First-principles data

crystal; symmetry; system; functional; result; experiment
SiGeO4; I41md, No. 109; -; PBE; "hole mass (harmonic mean over directions) 1.309 m_e; energy of mixing from GeO2 and SiO2 in the P42/mnm structure 28.66 meV/atom"; -
Sb2SeTe2; R-3m; sheet, 2 layers; PBE+D4; computed band gap 0.46 eV; bulk Sb2SeTe2 (alloy, R-3m): band gap 0.38 eV (4.2 K, infrared transmission)